DFT results

Crystal, Symmetry, Case, Functional, Remark, Result, experimental value
ordered Hf0.8Zr0.2Se2, C2/m, "isolated sheet, 1L", HSE06+D3, -, cleavage energy 0.25 J/m², -
Mg2MnNi3, P63/mmc, -, DFT-r2SCAN, -, bulk modulus B0 118 GPa, -
ZrCoCu4, F-43m, -, DFT-HSE06, doubtful, ΔHf -0.13 eV atom⁻¹, -
CuSeO4, C2/c, -, r2SCAN+SOC, -, spin-only magnetisation 0.14 T, -
Sr2NiFeO6, Fm-3m, -, r2SCAN+U, -, L* (CIELAB colour) 56; CIELAB a* -3; CIELAB b* -7; CIELAB chroma 8, -
Na3Sc2UTe6, C2/m, -, r2SCAN+rVV10, -, ΔHf -1.31 eV atom⁻¹, -
Hf3Te2, I4/mmm, -, PBEsol+SOC, -, Tc assuming an effective Coulomb repulsion μ* of 0.10 0.28 K; Tc assuming an effective Coulomb repulsion μ* of 0.16 0.00 K, -
Zn3BeS4, I-42m, free carriers (electrons), r2SCAN+SOC, -, "S (300 K, doping 1e+18 cm⁻³) -313 μV/K; S (300 K, doping 1e+19 cm⁻³) -136 μV/K; S (300 K, doping 1e+20 cm⁻³) -46 μV/K", -
TiNbC2, P4/mmm, "(110) surface, 8.8-Å-thick slab", DFT-PBEsol, -, calculated band gap 0.00 eV, -
F-43m InAs(110) on P21/c SrBiO3(10-1), -, -, r2SCAN+rVV10 with HSE06 band edges, -, VBO (film relative to the substrate) 0.525 eV; CBO (film relative to the substrate) -0.274 eV, -
Y2Ni4RuGa3, P-4m2, -, DFT-r2SCAN, -, Drude plasma energy ħΩ_p 3.22 eV; RMS Fermi velocity 3.29 ×10⁵ m/s; figure of merit ρ0λ 17.1 ×10⁻¹⁶ Ω m²; minimum plasma energy ħω_p 1.81 eV; maximum plasma frequency 3.73 eV; product of resistivity and electron mean free path along the most favourable axis 13.0 ×10⁻¹⁶ Ω m², -
Sr2MgPd3Ge4, P-4m2, -, DFT-r2SCAN, -, N(EF) 0.48 per eV per atom, -
a-Ge42Te20S38 (at.%), -, -, r2SCAN+rVV10, a learned potential made the glass; its conductivities tend to be high, "κ_min (Cahill-Pohl, 300 K) 0.33 W/m·K; high-temperature limit of the Cahill-Pohl minimum thermal conductivity 0.34 W/m·K; longitudinal sound velocity 2.69 km s⁻¹; transverse speed of sound 1.47 km s⁻¹", -
Ba2Pt6InAs, R-3m, -, DFT-r2SCAN, -, magnitude of CQ(In) 393 MHz; highest In NQR frequency 65.4 MHz; principal component of the electric field gradient at the arsenic site 1.33 ×10²¹ V/m²; asymmetry parameter of the electric field gradient at As 0.00; magnitude of CQ(As) 9.99 MHz; highest As NQR frequency 5.00 MHz, -
Mg4Ag2Zn2Ga, P-1, -, DFT-r2SCAN, -, Drude plasma energy ħΩ_p 5.28 eV; RMS Fermi velocity 8.95 ×10⁵ m/s; figure of merit ρ0λ 16.8 ×10⁻¹⁶ Ω m²; minimum plasma energy ħω_p 4.36 eV; maximum plasma frequency 5.98 eV; product of resistivity and electron mean free path along the most favourable axis 13.8 ×10⁻¹⁶ Ω m², -
BiFeF6, R-3, -, r2SCAN+U and HSE06, -, frequency of the highest polar LO mode 588 cm^-1, -
CaLa3, P-6m2, -, HSE12s, -, density of states within about 0.2 eV of the Fermi energy 1.526 states/eV per atom, -
Bi2GeO5, Cmc21, +2% biaxial strain parallel to (001), PET-MAD-S 1.6 (machine-learned potential), -, V/N 15.2 A^3/atom, unstrained Bi2GeO5 (Cmc21): volume 14.46 Å³/atom (diffraction)
CoRuSbTe3, P21, -, r2SCAN+rVV10, -, modulus of rigidity 78 GPa; Young's modulus 188 GPa, -
BaBeUN3, P21/m, -, DFT-r2SCAN, -, energy offset ΔE to the next same-spin valence band 0.07 eV, -
RbCdRhCl6, P312, -, r2SCAN+rVV10 shifted to the HSE06 gap, -, refractive index for 589 nm light polarised normal to the c axis 1.86; refractive index n in the crystallographic c direction at λ = 589 nm 1.82, -
Y11Co4Ga9, Cmmm, -, DFT-r2SCAN, -, principal component of the electric field gradient at the cobalt site 10.9 ×10²¹ V/m²; asymmetry parameter of the electric field gradient at Co 0.53; magnitude of CQ(Co) 110 MHz; highest Co NQR frequency 22.9 MHz, -
CsLaCdTe3, Cmcm, +1.5% axial strain along [100] at fixed cross-section, B3LYP, -, calculated minimum vertical band gap 2.861 eV, -
C12H13NO3, P21, -, r2SCAN+rVV10, -, number of electrons in occupied 2p states per N atom 3.9; centre of gravity of the occupied N 2p states with respect to the top of the valence band -5.08 eV, -
Ti2MoNi, P4/mmm, -, LDA (VWN), -, density of states within about 0.4 eV of the Fermi energy 0.941 states/eV per atom, -
NaCrF4, P21/c, -, r2SCAN+U, -, energy offset ΔE to the next same-spin valence band 0.02 eV, -
hexagonal Mg3BN3, -, point defect N_B, r2SCAN with HSE06 band edges, -, "ZPL (e⁻ capture at q = +1) 2.01 eV; lattice reorganization energy λ (e⁻ capture, initial q = +1) 1.35 eV; average phonon energy ⟨ħω⟩ for electron trapping at a defect of charge +1 92 meV; classical nonradiative multiphonon (NMP) barrier for electron capture in charge state +1 0.08 eV", -
Cs2SrThO4, P2/m, -, DFT-r2SCAN, -, nearest-neighbour bond length d(Th–O) 2.28 Å; nearest-neighbour bond length d(Sr–O) 2.56 Å; nearest-neighbour bond length d(Cs–O) 3.04 Å, -
EuTiN2, Pmmn, -, DFT-HSE06, -, calculated band gap 0.00 eV, -
Li3Rh2PuS6, C2/m, -, DFT-r2SCAN, -, calculated Eg^dir 0.36 eV; calculated Eg^SOC 0.08 eV, -
V2PdAgS4, P-3m1, -, PBEsol+DMFT, -, largest persistent d-electron local moment in the paramagnet 0.220 μB; maximum short-time (τ = 0) d-shell moment 1.816 μB; quasiparticle mass enhancement factor m*/mb 1.330, -
TiVMn4, P-3m1, -, DFT-PBEsol, -, ΔHf -0.24 eV atom⁻¹, -